Calculated properties

Zr2TiMnS6 (R3), neutral Mn-on-Zr antisite (site 1 of 2), 30-atom cell by DFT-PBEsol -> DOS within ~0.4 eV of EF 0.507 states/eV per atom, near-EF spin polarization -16.33 %, total spin magnetic moment of the cell 15.7 μB, largest atomic spin magnetic moment 3.766 μB
cubic NiCr2O4 by r²SCAN+rVV10 -> atomic volume 10.1 Å³ per atom; vs measured: volume = 10.24 Å³/atom (302 K, diffraction)
tetragonal La4Rh2Au (No. 122) by DFT-r2SCAN -> real permittivity ε′ at 633 nm -1.3, optical dielectric constant (imaginary part, 633 nm) 19
monoclinic MnAu2Zn6 (No. 12) by DFT-r2SCAN -> maximum integrated spin magnetization within an atomic sphere 3.97 μB
B2AsP (P-4m2), As on B's site by r²SCAN with HSE06 band edges -> emission linewidth at 300 K for electron capture by the +2 charge state 0.26 eV
tetragonal VIr5Al4 (No. 123) by DFT-r2SCAN -> DOS(EF) 0.21 per eV per atom
ZnPtF6 (R-3), Dy on Pt's site by r²SCAN with HSE06 band edges (remark: further charges may be stable; 4f levels left out) -> (−1/0) charge transition level above the VBM 1.44 eV, (−1/0) charge transition level below the CBM 2.92 eV
rhombohedral Pt3Te4 (No. 160) by r²SCAN+rVV10 -> K0 56 GPa
Mo2NiPt (Pmm2) by DFT-r2SCAN -> saturation magnetization 0.057 T, spin polarization P at the Fermi energy -7 %
monoclinic KCa2BiCl8 (No. 10) by r²SCAN+rVV10 -> electron effective mass along [10−1] 0.38 m_e, conduction-band effective mass at 2° from [101] 6.4 m_e
tetragonal LaBiO2Te (No. 107) by DFT (LDA) -> electron effective mass m* 0.17 m_e
cubic Cu6SnWS8(110) slab (No. 216), terminated by a half layer of Cu4S4 over Cu2SnWS4 by DFT-r2SCAN -> theoretical surface bandgap Eg 0.77 eV
monoclinic Hf5C4O (No. 12) by DFT-r2SCAN -> orbital-resolved DOS at EF for Hf 5d (eV⁻¹ per Hf atom) 0.31, orbital-resolved DOS at EF for C 2p (eV⁻¹ per C atom) 0.11, orbital-resolved DOS at EF for O 2p (eV⁻¹ per O atom) 0.088
tetragonal CrPt12Sn3 (No. 123) by DFT-PBEsol -> DOS within ~0.4 eV of EF 0.663 states/eV per atom, near-EF spin polarization 41.00 %, largest atomic spin magnetic moment 2.755 μB
hexagonal NaPO3NH3 (No. 173), for T = 300 K by DFT-r2SCAN -> intragrain lattice thermal conductivity along a for a grain size of 100 nm 2.5 W/m-K, intragranular κ_lat along the b axis (grain size 100 nm) 2.5 W/m-K, lattice thermal conductivity κL of an individual 100 nm crystallite along the c axis 2.4 W/m-K
tetragonal K2HgO2 (No. 139) by DFT-r2SCAN -> nearest-neighbour Hg–O distance 1.97 Å, nearest-neighbour K–O distance 2.64 Å
monoclinic Hf4NbC2N3 (No. 8) by PET-MAD-S 1.6 (machine-learned potential) -> formation energy per atom -1.54 eV atom⁻¹
tetragonal Ag7Al (No. 123), point defect Ge_{Al}, site fraction 1/4 by DFT-PBEsol -> DOS within ~0.4 eV of EF 0.289 states/eV per atom
tetragonal Y2ScGe2 (No. 127) by DFT-r2SCAN -> spin-wave bandwidth 69 meV
triclinic NbSe2Br2 (No. 2) by r²SCAN + spin-orbit coupling (remark: The undoped crystal's own electrons and holes change the coefficient by 10 μV/K or more up to 10¹⁸ per cm³ at 900 K, and the second set's often at heavier doping and lower temperature too. Those values hang on the gap, and on giving electrons and holes the same relaxation time. r2SCAN usually makes a gap too narrow. HSE06 gives these bands a gap of 1.84 eV) -> S (undoped, τ ∝ 1/DOS, 600 K) -442 uV/K, S (undoped, τ ∝ 1/DOS, 900 K) -328 uV/K
ScIrGa2 (P21/m) by DFT-r2SCAN -> imaginary part of the interband dielectric function at 3 eV 13, imaginary part of the interband dielectric function at 5 eV 8.9
Ra2LuAg5S6 (C2/m) by DFT-r2SCAN -> electric field gradient Vzz at Ra -7.22 ×10²¹ V/m², electric field gradient asymmetry η at the radium nucleus 0.35, electric field gradient Vzz at Lu 7.49 ×10²¹ V/m², electric field gradient asymmetry η at the lutetium nucleus 0.31, Lu quadrupolar coupling constant CQ (absolute value) 632 MHz, highest Lu NQR frequency 134 MHz
hexagonal Sc4AuC3 (No. 194) by DFT-r2SCAN -> imaginary part of the interband dielectric function at 0.5 eV 17, imaginary part of the interband dielectric function at 0.75 eV 27, imaginary part of the interband dielectric function at 1 eV 13, imaginary part of the interband dielectric function at 1.25 eV 19, imaginary part of the interband dielectric function at 1.5 eV 32, imaginary part of the interband dielectric function at 2 eV 29
Eu2W3O12 (C2/c) by RPBE -> length of lattice vector a 7.949 Å, unit cell dimension b 11.961 Å, lattice constant c 11.811 Å, β 110.25 °
AgO (I41/a), electrons by HSE06 + spin-orbit coupling -> highest power factor normalised by the relaxation time at 300 K 17 ×10¹⁰ W/(m K² s), highest power factor normalised by the relaxation time at 600 K 36 ×10¹⁰ W/(m K² s), highest power factor normalised by the relaxation time at 900 K 49 ×10¹⁰ W/(m K² s)
monoclinic TiSnS4 (No. 12) by r²SCAN+rVV10 -> interband transition threshold 0.98 eV, solar absorptance at zero transmittance 66 %, luminous transmittance of a 10 nm thick film 44 %, width of the hyperbolic region 0.00 eV, mean ε2 over 800–2500 nm (interband only, no Drude term) 3.7
orthorhombic GeP2 (No. 55), point defect O_{P}, 4h position, fractional coordinates 0.05, 0.9, 0.5, optimal growth conditions for forming this defect by r²SCAN+rVV10 with HSE06 band edges (remark: further charges may be stable) -> defect formation energy at mid-gap 1.95 eV
monoclinic Li2BiSbSe4 (No. 10) by r²SCAN+rVV10 -> crystallographic density Dx 5.86 g cm⁻³, decomposition energy (negative if stable) 6 meV atom⁻¹, cohesive energy per atom 3.18 eV atom⁻¹
orthorhombic La2OSe2 (No. 62), for T = 300 K by r²SCAN+rVV10 -> lattice thermal conductivity κL 2.3 W/m-K, κ_lat without phonon-isotope scattering 2.3 W/m-K, polycrystalline lattice thermal conductivity (100 nm grain size) 1.7 W/m-K, thermal diffusivity due to phonons 1.5 mm²/s, isochoric heat capacity Cv 1.54 MJ/(m³ K), Cv-weighted anharmonic phonon linewidth as % of frequency 1.9
tetragonal VCuAl (No. 107) by HSE03+SOC -> DOS within ~0.2 eV of EF 0.422 states/eV per atom, mean carrier speed at the Fermi energy 4.209 10⁵ m/s
Mg3Pt2ZnGa3 (P-62m) by r²SCAN+SOC -> atomic volume 16.2 Å³ per atom
orthorhombic SrHgGeSe4 (No. 40) by r²SCAN+rVV10 and r²SCAN (remark: signs depend on the cell's orientation) -> piezoelectric stress coefficient e15 -0.10 C/m², piezoelectric stress coefficient e24 -0.11 C/m², piezoelectric stress coefficient e31 -0.14 C/m², piezoelectric stress coefficient e32 -0.19 C/m², piezoelectric stress coefficient e33 -0.11 C/m²